Computed values

HfNbMo2 (Fm-3m) by r2SCAN → λe-ph 0.761, electron mean free path at 300 K 4.707 nm
KOsOF4 (C2/m) by r2SCAN → absolute value of the nuclear quadrupole coupling constant of oxygen 3.87 MHz, highest-frequency O NQR line 1.16 MHz
ScZrAg6 (Pmm2) by r2SCAN → R at λ = 450 nm 43 %, R at λ = 550 nm 52 %, R at λ = 633 nm 57 %, R at λ = 650 nm 57 %
gold(I) fluoride (Pnma), T = 600 K by r2SCAN+rVV10 → Λ_median of heat-carrying phonons 10 nm, median phonon group velocity (heat-carrying modes) 1.8 km s⁻¹, median lifetime of heat-carrying phonons 4.8 ps
cubic gallium(III) arsenide, Ga_As center, under the most favorable growth conditions for the defect by r2SCAN with HSE06 band edges (remark: further charges may be stable) → defect formation energy of the 0 charge state for EF at the valence band edge 1.45 eV, defect formation energy of the -1 charge state for EF at the valence band edge 1.95 eV, defect formation energy of the -2 charge state for EF at the valence band edge 2.82 eV
CuInTiS3 (Cmcm) by r2SCAN → colour parameter L* 71, a* 2, yellowness (b*) 10, CIELAB chroma C* 10
CoB (Pnma), at 300 K by r2SCAN → frequency at 50% cumulative lattice thermal conductivity 150 cm^-1, frequency at 90% cumulative lattice thermal conductivity 254 cm^-1
NbPd5Al (P4/mmm) by r2SCAN → wavelength of the reflectance dip 460 nm, reflectance at the dip 61 %
MgCdSnF6 (P312) by r2SCAN → effective mass of electrons in the (001) plane 0.68 m_e, electron effective mass along [001] 0.66 m_e
Na2YSbTe4 (P2/m), on the lattice of Na2LaSbTe4 by r2SCAN → computed minimum direct energy gap 1.349 eV
cubic perovskite cesium calcium fluoride (Pm-3m), Cs_i center, under the most favorable growth conditions for the defect by r2SCAN with HSE06 band edges (remark: further charges may be stable) → defect formation enthalpy with the Fermi energy at midgap 1.79 eV
ZrSnO3 (R-3) by r2SCAN+rVV10 → single-crystal elastic constant C15 -3.6 GPa
YAl3O6 (R3) by SCAN+rVV10 → computed minimum direct energy gap 5.858 eV
ZnZrNb2O8 (P2) by r2SCAN (remark: signs depend on the cell's orientation) → e34 -1.10 C/m2, e36 -0.69 C/m2
GdVO3 (P-1) by r2SCAN+U → single-crystal elastic constant C44 66.4 GPa, single-crystal elastic constant C55 67.4 GPa, single-crystal elastic constant C66 54.1 GPa, single-crystal elastic constant C14 8.1 GPa, single-crystal elastic constant C15 19.1 GPa, single-crystal elastic constant C16 -13.1 GPa
Cd2ZnSe3 (Imm2), Li on Cd's site by r2SCAN+rVV10 with HSE06 band edges (remark: further charges may be stable) → N_unpaired (q = 0) 1, N_unpaired (q = -1) 0.00
Pd2AgAu (P4/mmm) by r2SCAN → number of 4d electrons per palladium atom in filled states 9.4, barycentre of the filled part of the Pd 4d band referenced to the Fermi energy -1.98 eV, number of 4d electrons per silver atom in filled states 9.8, barycentre of the filled part of the Ag 4d band referenced to the Fermi energy -4.19 eV, number of 5d electrons per gold atom in filled states 9.7, barycentre of the filled part of the Au 5d band referenced to the Fermi energy -3.92 eV
CaNiRh2C (P4/mmm) by r2SCAN (remark: metallic, and in good metals electrons carry most of the heat) → K/G 2.37, longitudinal wave speed cL 5.98 km s⁻¹, transverse acoustic velocity 3.11 km s⁻¹, average sound velocity 3.48 km s⁻¹, TD 437 K, minimum lattice thermal conductivity 1.2 W/m·K
Cs2Hg3I8 (Cm) by r2SCAN+rVV10 → K0 10 GPa
BaAg2GaAl (Imm2) by r2SCAN → formation energy from the elements -0.29 eV per atom
ordered ZnSe0.75S0.25 (P-43m), N_Se center, under the most favorable growth conditions for the defect by r2SCAN with HSE06 band edges → defect formation enthalpy with the Fermi energy at midgap 1.64 eV
ordered BaSrTiTe3.5Se0.5 (P1) by AM05 (remark: doubtful: it includes the strain energy of another functional's geometry) → enthalpy of mixing ΔH_mix from the P21/m end members BaSrTiSe4 and BaSrTiTe4 -2.199 meV atom⁻¹
Cs3Bi2Br9 (P-3m1) by HSE06 → computed VBM–CBM gap 3.13 eV; vs experimental value: optical gap = 2.46 eV (layered vacancy-ordered perovskite, powder, UV-vis reflectance)
Rb6ZnFeO5 (Cm) by r2SCAN+U → principal EFG component Vzz at the Zn site 20.3 ×10²¹ V/m², electric field gradient asymmetry η at the zinc nucleus 0.21, absolute value of the nuclear quadrupole coupling constant of zinc 60.0 MHz, highest-frequency Zn NQR line 17.8 MHz, principal EFG component Vzz at the Fe site 7.49 ×10²¹ V/m², electric field gradient asymmetry η at the iron nucleus 0.43
beta-mercuric sulfide, In_Hg center, under the most favorable growth conditions for the defect by r2SCAN+rVV10 with HSE06 band edges (remark: Its formation energy is below zero at every Fermi level, so either the crystal takes up this defect in bulk, or a competing phase that would limit it isn't listed) → defect formation energy of the +1 charge state for EF at the valence band edge -0.75 eV, defect formation energy of the 0 charge state for EF at the valence band edge -0.36 eV
lutetium monogermanide (P-62m) by r2SCAN → density 8.81 g/cm^3, formation energy ΔEcp relative to the most competing phases 28 meV atom⁻¹, E_coh per atom 4.95 eV per atom, N(EF) 0.24 per eV per atom
wilkmanite (trinickel tetraselenide) by r2SCAN → net magnetization 0.038 T, DOS spin polarization at EF 41 %
Sr3TeS2 (Immm), Te vacancy by r2SCAN+rVV10 with HSE06 band edges (remark: further charges may be stable) → ε(2+/1+) − Ev 0.99 eV, Ec − ε(2+/1+) 1.66 eV, ε(1+/0) − Ev 2.17 eV, Ec − ε(1+/0) 0.47 eV
chalcopyrite CdSnSb2 by HISS+SOC → computed VBM–CBM gap 0.15 eV
Cu2CdGeSe4 (Pc), electrons by HSE06 + spin-orbit coupling → maximum power factor divided by relaxation time at 300 K with a Seebeck coefficient magnitude of at least 100 μV/K 1.2 ×10¹⁰ W/(m K² s), maximum power factor divided by relaxation time at 600 K with a Seebeck coefficient magnitude of at least 100 μV/K 3.4 ×10¹⁰ W/(m K² s)
lead cobalt tungstate (C2/m) by r2SCAN+U → me*[010] 0.95 m_e, electron effective mass along a direction 5° from [100] 1.6 m_e, electron effective mass at 5° from the normal to the ab plane 1.9 m_e
orthorhombic SiSe2 (Ibam) by revPBE (remark: it relaxed far from the starting structure) → lattice parameter along the a axis 8.150 Å, b-axis lattice constant 14.186 Å, c lattice constant 5.969 Å; vs experimental value: a = 5.998, b = 9.669, c = 5.851 Å (diffraction, on the paper's own axes)